Crystal  Space group  Case  Method  Remark  Result  expt.
rhombohedral MnSb2Se5  R-3m, no. 166  -  r²SCAN+rVV10  -  calculated bandgap energy 0.0 eV  -
rhombohedral Sb2Se2Te  R-3m, no. 166  -  HSE06 hybrid DFT  -  calculated smallest direct gap 0.82 eV  -
monoclinic Co4Ag4Cu3Ru intermetallic  Cm, no. 8  -  MACE-MPA-0 (machine-learned potential)  doubtful: the cell and its end members may not have kept one structure  ΔE_mix vs. P2/m CoAgCu and P2/m CoAgRu 12.74 meV atom⁻¹  -
rhombohedral magnesium cobalt fluoride (MgCo2F6)  R3, no. 146  -  r²SCAN+U  -  C11 117 GPa; C12 52.8 GPa; C13 48.5 GPa; C33 99.5 GPa; C44 34.5 GPa; C14 -4.7 GPa  -
tetragonal sodium oxide  P4_2/mnm, no. 136  -  PBEsol+D3(BJ)  -  average volume per atom 16 Å^3/atom  Na2O (Fm-3m): volume 14.25 Å³/atom (diffraction)
ZnGa2Te4  P-42m  -  r²SCAN+rVV10  -  E above hull 7 meV atom⁻¹; atomization energy per atom 2.98 eV per atom; volumetric mass density 5.67 g/cm^3; spin-orbit-corrected formation energy per atom -0.431 eV per atom  ZnGa2Te4 (defect chalcopyrite, I-4): density 5.67 g/cm³ (structure assignment uncertain)
rhombohedral cesium lanthanum yttrium sulfide (Cs4La3YS8)  R-3m, no. 166  -  HSE06 hybrid DFT  -  calculated band-gap energy (incl. SOC) 3.17 eV  -
rhombohedral iridium sulfide (Ir3S8)  R-3, no. 148  (10-11) face, outermost layer S, subsurface S and 2 Ir and, on the other side, outermost layer 2 S, subsurface Ir  r2SCAN meta-GGA  -  average surface energy of the two slab faces 0.94 J/m2; average tensile surface stress (τ11 + τ22)/2 2.1 N/m  -
monoclinic PtSSe3Ti  Pm, no. 6  (100) biaxial strain, ε = -0.75%  BEEF-vdW  -  average volume per atom 23 Å^3/atom  -
LaYSb2B2N2  P4mm  -  DFT (PBEsol)  -  near-Fermi-level density of states (DOS, window half-width ≈ 0.2 eV) 0.392 states/eV per atom  -
rhombohedral cesium cerium actinium sulfide (Cs3CeAc3S8)  R-3m, no. 166  -  r²SCAN+rVV10  -  E above hull 42 meV atom⁻¹; atomization energy per atom 4.99 eV per atom; volumetric mass density 4.57 g/cm^3; spin-orbit-corrected formation energy per atom -2.140 eV per atom  -
orthorhombic CdGeRb2Te4  Fddd, no. 70  temperature: 300  Boltzmann equation in r²SCAN+rVV10  -  direction-averaged lattice thermal conductivity κL at 300 K from dispersion-corrected r2SCAN 0.36 W/(m·K); minimum principal component of κph(300 K) from the BTE at the r²SCAN level 0.26 W/(m·K); κL,max/κL,min at 300 K (r2SCAN, BTE) 1.89; mean relative spectral width of the phonon modes at 300 K from Boltzmann transport theory at the r²SCAN level 5.43 %; ratio of coherence conductivity κc to total lattice thermal conductivity κL at 300 K (BTE with the r2SCAN functional) 29.20 %  -
α-alumina  R-3c, no. 167  F replacing O complexed with La replacing Al  HSE06 hybrid DFT  some electrons of F_O–La_Al(-2) may be the host's own  total spin moment for q = -2 1 μ_B  -
cubic silver palladium selenide (AgPd4Se8)  F-43m, no. 216  -  r2SCAN meta-GGA  -  C11 66.9 GPa; C12 50.4 GPa; C44 23.1 GPa  -
orthorhombic tin monosulfide  Fddd, no. 70  -  r²SCAN+rVV10  -  number of electrons in occupied 5s states per Sn atom 1.8; centroid of the occupied Sn 5s PDOS (E_VBM = 0) -6.20 eV; number of electrons in occupied 5p states per Sn atom 1.7; number of electrons in occupied 3p states per S atom 4.6; centroid of the occupied S 3p PDOS (E_VBM = 0) -3.74 eV  -
Y7MoSi8O28  P1  -  r2SCAN meta-GGA  -  rigidity modulus 63 GPa; Young modulus 160 GPa  -
TlNp2Br8  P-1  -  r²SCAN+U  -  number of electrons in occupied 4p states per Br atom 5.3; occupied Br 4p band center relative to the Fermi level -2.06 eV  -
orthorhombic lanthanum nickel phosphide (La2NiP)  Cmcm, no. 63  -  r²SCAN+rVV10  -  E_f -1.0 eV per atom  -
K2CaMgF6  Fm-3m  -  DFT (PBEsol)  -  static dielectric constant κ 13  -
orthorhombic KNi2P2Sb2  Immm, no. 71  -  DFT (PBEsol)  -  near-Fermi-level density of states (DOS, window half-width ≈ 0.2 eV) 0.416 states/eV per atom; polycrystalline shear modulus in the Voigt-Reuss-Hill approximation 24.48 GPa; Young's modulus (Voigt–Reuss–Hill average) 65.86 GPa; VRH Poisson's ratio 0.345; longitudinal sound velocity vl (polycrystalline) 4.568 km s⁻¹; polycrystalline shear wave velocity 2.220 km s⁻¹  -
Ni2RhIr  Pmm2  -  r2SCAN meta-GGA  -  calculated bandgap energy 0.0 eV  -
trigonal barium yttrium osmium oxide (Ba3Y2OsO9)  P-3m1, no. 164  -  r2SCAN meta-GGA  -  Os magnetic moment 0.90 μ_B  -
monoclinic C2O6PuRb  C2/c, no. 15  -  r²SCAN+U  -  average Rb Bader charge 0.90 e; average Pu Bader charge 2.28 e; average C Bader charge 2.36 e; average O Bader charge -1.32 e  -
hexagonal AlBeCuS7Si2  P6_1, no. 169  -  HSE06 hybrid DFT  -  calculated bandgap energy 2.8 eV  -